DFT results

Calculations on Li8SeS3 [Pm-3m] with DFT-PBEsol yield a relative permittivity ε_r (electronic contribution, averaged over directions) of 4.092, an average linear thermal expansion coefficient at 300 K of 22.38 ppm/°C, a heat-capacity-weighted average of the mode Grüneisen parameters at 300 K of 1.221, a molar heat capacity at constant pressure and 300 K of 258.6 J/(mol K), a standard entropy at 298.15 K of 252.1 J/(mol K) and a n_∞ (orientational average) of 2.023.
Calculations on SmCo2P2 [I4/mmm] with PBEsol, harmonic yield an upper bound over lower bound of the lowest phononic bandgap from DFT-PBEsol (taken as 1 without a gap) of 1.33, a PBEsol zero-point energy of 44.6 meV atom⁻¹ and a harmonic lattice entropy at 298 K from PBEsol phonons of 126.5 J/(mol K).
With a learned potential, harmonic, at constant volume, on a structure that the potential relaxed and DFT didn't, we obtain for H2LiPd2 [I4/mmm] (element: H) a harmonic heat capacity at 298 K by a learned potential of 89.5 J/(mol K).
With PET-OMAD-S (machine-learned potential), we obtain for ordered Sc0.5Al0.5N [P-4m2] a softest optical mode frequency at q = 0 (negative if unstable) of 267.3 cm⁻¹, an average linear thermal expansion coefficient at 300 K of 3.693 ppm/°C, a heat-capacity-weighted average of the mode Grüneisen parameters at 300 K of 0.787, a molar heat capacity at constant pressure and 300 K of 34.72 J/(mol K) and a standard entropy at 298.15 K of 27.72 J/(mol K).
With PBEsol, harmonic, we obtain for Cl6Cs2LiLu [Fm-3m] a harmonic lattice entropy at 298 K from PBEsol phonons of 427 J/(mol K), a PBEsol frequency of the softest cell-doubling mode (negative values denote imaginary modes) of 34 cm⁻¹, an ω_max(Γ) (PBEsol, no NAC) of 284 cm⁻¹, a PBEsol mean phonon frequency ⟨ω⟩ of 125 cm⁻¹, a PBEsol zero-point energy of 23.3 meV atom⁻¹ and an upper bound over lower bound of the lowest phononic bandgap from DFT-PBEsol (taken as 1 without a gap) of 1.07.
Calculations on AlB2-type TaB2 [P6/mmm] with DFT-PBEsol yield an average linear thermal expansion coefficient at 300 K of 6.081 ppm/°C, a heat-capacity-weighted average of the mode Grüneisen parameters at 300 K of 1.908, a molar heat capacity at constant pressure and 300 K of 50.34 J/(mol K) and a standard entropy at 298.15 K of 47.58 J/(mol K). When TaB2 (P6/mmm) is measured, the linear thermal expansion coefficient is 8.2 10⁻⁶/K (300 to 1300 K), the heat capacity is 48.12 J/(mol K) (298.15 K) and the standard entropy is 44.4 J/(mol K) (298 K).
With r2SCAN+rVV10, harmonic, at constant volume, we obtain for rock-salt yttrium monotelluride (YTe) a r²SCAN-calculated harmonic lattice heat capacity C_v at 298 K of 48.6 J/(mol K).
Calculations on BaHg2Tl2 [I4/mmm] (element: Ba) with PBEsol, harmonic yield an upper bound over lower bound of the lowest phononic bandgap from DFT-PBEsol (taken as 1 without a gap) of 1.17, a PBEsol zero-point energy of 11.2 meV atom⁻¹, a harmonic lattice entropy at 298 K from PBEsol phonons of 296.5 J/(mol K), a harmonic C_v(298 K) from PBEsol of 123.5 J/(mol K), a phonon band centre of the Ba sublattice (DFT-PBEsol) of 58 cm⁻¹ and a 1D u_rms (Ba, 298 K, PBEsol) of 0.153 Å.
Calculations on HgNaSb [F-43m] with PET-OMAD, quasi-harmonic to first order, at constant pressure (on a structure that the potential relaxed and DFT didn't) yield a heat capacity at constant pressure at 300 K by a learned potential of 76.2 J/(mol K).
With r2SCAN with the coupling to phonons, we obtain for BaPtSb [P-6m2] a linear specific heat coefficient at the r2SCAN level of 6.77 mJ/(mol K²). In experiments on it, the Sommerfeld coefficient is 6.87 mJ/(mol K²) (by heat capacity, on single crystals).
Calculations on O3-sodium cobalt oxide (NaCoO2) [R-3m] with a learned potential, harmonic, at constant volume, on a structure that the potential relaxed and DFT didn't yield a harmonic heat capacity at 298 K by a learned potential of 72.0 J/(mol K).
With PBEsol, quasi-harmonic to first order, at constant pressure, with the electrons' part, if any, we obtain for DyInTl2 [P4/mmm] an isobaric heat capacity C_p at 300 K (PBEsol) of 103.6 J/(mol K).
Calculations on Mg3Sb [Pm-3m] with r2SCAN, harmonic, at constant volume yield a r²SCAN-calculated harmonic lattice heat capacity C_v at 298 K of 94.8 J/(mol K).
Calculations on Au2LuSi2 [I4/mmm] with PBEsol, quasi-harmonic to first order, at constant pressure yield an isobaric heat capacity C_p at 300 K (PBEsol) of 120.5 J/(mol K).
Calculations on zinc-blende gallium mononitride (GaN) with DFT-PBEsol yield an average linear thermal expansion coefficient at 300 K of 3.900 ppm/°C, a heat-capacity-weighted average of the mode Grüneisen parameters at 300 K of 0.849, a molar heat capacity at constant pressure and 300 K of 35.60 J/(mol K) and a standard entropy at 298.15 K of 32.78 J/(mol K). Measurements on GaN (2H, P63mc) find a linear thermal expansion coefficient of 5.6 10⁻⁶/K. Measurements on GaN (P63mc) find a standard entropy of 36.5 J/(mol K) (powder, 298 K, heat-capacity calorimetry). Measurements on GaN (wurtzite, P63mc) find a heat capacity of 36.8 J/(mol K) (300 K).
With r2SCAN, quasi-harmonic to first order, at constant pressure, with the electrons' part, if any, we obtain for Tm2Zn17 [R-3m] a C_P (r²SCAN, T = 300 K) of 473 J/(mol K).
Calculations on γ-lithium iron dioxide (LiFeO2) with harmonic phonons (r2SCAN+U, with PBEsol+U's Born charges) yield an upper limit over lower limit of the lowest-frequency gap in the r2SCAN+U phonon spectrum (set to 1 without a gap) of 1, a phonon zero-point energy E_ZP from r2SCAN with a Hubbard U correction of 67.3 meV atom⁻¹, a vibrational contribution to the entropy at T = 298 K from r2SCAN with a Hubbard U correction of 66.8 J/(mol K) and a vibrational heat capacity C_v at 298 K from r2SCAN+U harmonic phonons of 76.4 J/(mol K). Experimentally, LiFeO2 (cubic, Fm-3m) has a standard entropy of 75.3 J/(mol K) (298 K). Experimentally, LiFeO2 (phase not stated) has a heat capacity of 82.8 J/(mol K) (298 K).
With PBEsol, harmonic, we obtain for InSc2Tc [P4/mmm] an upper bound over lower bound of the lowest phononic bandgap from DFT-PBEsol (taken as 1 without a gap) of 1, a PBEsol zero-point energy of 30.0 meV atom⁻¹, a harmonic lattice entropy at 298 K from PBEsol phonons of 137.6 J/(mol K) and a harmonic C_v(298 K) from PBEsol of 94.0 J/(mol K).
Calculations on CsI [Fm-3m] with DFT-PBE yield an average linear thermal expansion coefficient at 300 K of 43.23 ppm/°C, a heat-capacity-weighted average of the mode Grüneisen parameters at 300 K of 1.582, a molar heat capacity at constant pressure and 300 K of 52.74 J/(mol K) and a standard entropy at 298.15 K of 130.08 J/(mol K). Experiment gives CsI (Pm-3m) a Grüneisen parameter of 1.94, a heat capacity of 51.55 J/(mol K) (298 K) and a standard entropy of 29.41 cal/(mol K) (298 K). Experiment gives CsI (cubic, Pm-3m) a linear thermal expansion coefficient of 50 10⁻⁶/K (single crystal).
Calculations on rock-salt calcium monotelluride (CaTe) with DFT-PBEsol yield an average linear thermal expansion coefficient at 300 K of 15.55 ppm/°C, a heat-capacity-weighted average of the mode Grüneisen parameters at 300 K of 1.478, a molar heat capacity at constant pressure and 300 K of 49.22 J/(mol K) and a standard entropy at 298.15 K of 80.76 J/(mol K). Experimentally, it has a standard entropy of 80.8 J/(mol K) (B1, 298.15 K).
With DFT-PBEsol, we obtain for alpha-lithium metaaluminate (LiAlO2) a softest optical mode frequency at q = 0 (negative if unstable) of 256.7 cm⁻¹, an average linear thermal expansion coefficient at 300 K of 12.03 ppm/°C, a CTE perpendicular to c at 300 K of 9.510 ppm/°C, a linear expansion coefficient α_∥c at 300 K of 17.07 ppm/°C, a heat-capacity-weighted average of the mode Grüneisen parameters at 300 K of 1.471 and a molar heat capacity at constant pressure and 300 K of 69.40 J/(mol K). Experimentally, LiAlO2 (R-3m) has a heat capacity of 67.83 J/(mol K) (α, 298.15 K). Experimentally, LiAlO2 (phase not stated) has a linear thermal expansion coefficient of 12 10⁻⁶/K and a linear thermal expansion coefficient of 12.4 10⁻⁶/K (298 to 1273 K). Experimentally, LiAlO2 (γ, P41212) has a linear thermal expansion coefficient of 15 10⁻⁶/K (single crystal, along c).
Calculations on BrCsI [I4/mmm] with r2SCAN, harmonic, at constant volume yield a r²SCAN-calculated harmonic lattice heat capacity C_v at 298 K of 74.1 J/(mol K).
Calculations on AlH6Li2Na [R-3] with PBEsol, harmonic yield an upper bound over lower bound of the lowest phononic bandgap from DFT-PBEsol (taken as 1 without a gap) of 1.19, a PBEsol zero-point energy of 125.9 meV atom⁻¹, a harmonic lattice entropy at 298 K from PBEsol phonons of 121 J/(mol K) and a harmonic C_v(298 K) from PBEsol of 130 J/(mol K).
With PET-OMAD-S (machine-learned potential), we obtain for BeNi [Pm-3m] an average linear thermal expansion coefficient at 300 K of 10.66 ppm/°C, a heat-capacity-weighted average of the mode Grüneisen parameters at 300 K of 1.514, a molar heat capacity at constant pressure and 300 K of 39.66 J/(mol K) and a standard entropy at 298.15 K of 36.26 J/(mol K).